Simulation summary

compound; space group; case; functional; result; experiment
Fe2TiSb; Fm-3m; double counting: fixed, bands: pbesol, kelvin: 600; PBEsol+DMFT at 600 K with a fixed double counting, paramagnetic; "calculated paramagnetic-phase band gap from dynamical mean-field theory 0.0 eV; correlation-induced mass enhancement calculated with DMFT 2.62; γ per formula unit (DMFT) 55.3 mJ/(mol K²); maximum persistent local magnetic moment along one axis in the paramagnetic state (DMFT) 0.80 Bohr magnetons; largest equal-time local moment along one axis in DMFT 1.81 Bohr magnetons"; -
Y4Ni3Sn4; R3; double counting: fixed, kelvin: 600; PBEsol+DMFT at 600 K with a fixed double counting, paramagnetic; "calculated paramagnetic-phase band gap from dynamical mean-field theory 0.0 eV; correlation-induced mass enhancement calculated with DMFT 1.12; γ per formula unit (DMFT) 17.2 mJ/(mol K²); maximum persistent local magnetic moment along one axis in the paramagnetic state (DMFT) 0.10 Bohr magnetons; largest equal-time local moment along one axis in DMFT 1.00 Bohr magnetons"; -
CoS₂; Pnnm; double counting: fixed, bands: r2scan, kelvin: 600; r2SCAN+DMFT at 600 K with a fixed double counting, paramagnetic; "calculated paramagnetic-phase band gap from dynamical mean-field theory 0.0 eV; maximum persistent local magnetic moment along one axis in the paramagnetic state (DMFT) 0.76 Bohr magnetons; largest equal-time local moment along one axis in DMFT 1.47 Bohr magnetons"; CoS2 (Pa-3): band gap = 0 eV (a metal, no gap)
LaTiN2; P4/nmm; double counting: fixed, bands: r2scan, kelvin: 600; r2SCAN+DMFT at 600 K with a fixed double counting, paramagnetic; "calculated paramagnetic-phase band gap from dynamical mean-field theory 0.0 eV; correlation-induced mass enhancement calculated with DMFT 1.05; maximum persistent local magnetic moment along one axis in the paramagnetic state (DMFT) 0.07 Bohr magnetons; largest equal-time local moment along one axis in DMFT 1.38 Bohr magnetons"; -